First-principles data

At the r2SCAN level, Sc5TiNi6 [Immm] shows a shear modulus of 44.0 GPa, an elastic modulus of 118 GPa, a Poisson's ratio (μ) of 0.34, a volumetric mass density of 5.67 g/cc, a bulk modulus (K) of 120 GPa and a Ranganathan–Ostoja-Starzewski anisotropy index of 0.06. According to r2SCAN, intermetallic TaMn₂Pt₃ [P4/mmm, tetragonal] has a magnitude of m_s(Mn) with SOC of 4.03 μ_B. At the r2SCAN level, Ru3Al2Si3 [P-1] shows an energy separation between the two highest valence bands of 0.87 eV. At the r2SCAN + spin-orbit coupling level, free holes in SmSF [P4/nmm, tetragonal] shows a max. power factor/τ (Seebeck magnitude ≥ 100 μV/K, T = 300 K) of 7.5 ×10¹⁰ W/(m K² s). Experimentally, SrPtGe3 (I4mm) has a = 4.486, c = 10.136 Å (X-ray powder diffraction). At the r2SCAN level, SrPtGe3 [I4mm] shows a unit-cell parameter a of 4.514 Å, a cell length c of 10.11 Å, a volumetric mass density of 8.071 g/cc and an average nearest-neighbor distance ⟨d_NN⟩ of 2.665 Å. At the r2SCAN level, Sr₂LaSi₄ (strontium lanthanum silicide) [Immm, orthorhombic] shows an interband imaginary permittivity ε″ at 3 eV of 13 and an interband imaginary permittivity ε″ at 5 eV of 6.6. According to r2SCAN, Heusler AlZrCu₂ has a SC gap of 0.021 meV, a London penetration length of 42 nm, a coherence length ξ of 5500 nm, an electronic heat capacity coefficient renormalised by electron-phonon coupling of 4.0 mJ/(K² mol of formula units), a DOS at E_F summed over both spin channels of 0.31 per eV per atom and a Drude plasma frequency of 5.5 eV. According to r2SCAN, Pt₄B (platinum boride) [R3̄m, rhombohedral] has a Fermi-level density of states g(E_F) in the presence of SOC of 0.59 per eV per atom and an E_coh with spin-orbit coupling of 5.50 eV atom⁻¹. At the r2SCAN level, intermetallic TiNbIrPt [Pmmm, orthorhombic] shows a reflectivity at 450 nm of 57 %, a reflectivity at 550 nm of 59 %, a reflectivity at 633 nm of 56 % and a reflectivity at 650 nm of 56 %. According to r2SCAN, intermetallic Ti₃NiPt₂ [Cmmm, orthorhombic] has a shear modulus of 81.6 GPa, an elastic modulus of 215 GPa, a Poisson's ratio (μ) of 0.32, a volumetric mass density of 11.2 g/cc, a bulk modulus (K) of 193 GPa and a Ranganathan–Ostoja-Starzewski anisotropy index of 0.79. At the r2SCAN level, the (111) surface plane of intermetallic Pd₄Cu₃ [C2/m, monoclinic] shows a surface formation energy of 1.6 J/m2. According to r2SCAN+rVV10, single-layer WSSe (S side down)/RuAl(110) has an unrelaxed work of adhesion of 1.319 J/m2, a height of the monolayer above the substrate surface of 2.369 Å, a contact work function of 4.837 eV and a vacuum level change (sheet-covered minus bare surface) of -0.852 eV.